Computed values

In the lab, BP (F-43m) shows a volume of 11.68 Å³/atom (diffraction). With WC, we obtain for zinc-blende BP (F-43m) a V/N of 11.6 Å³ per atom.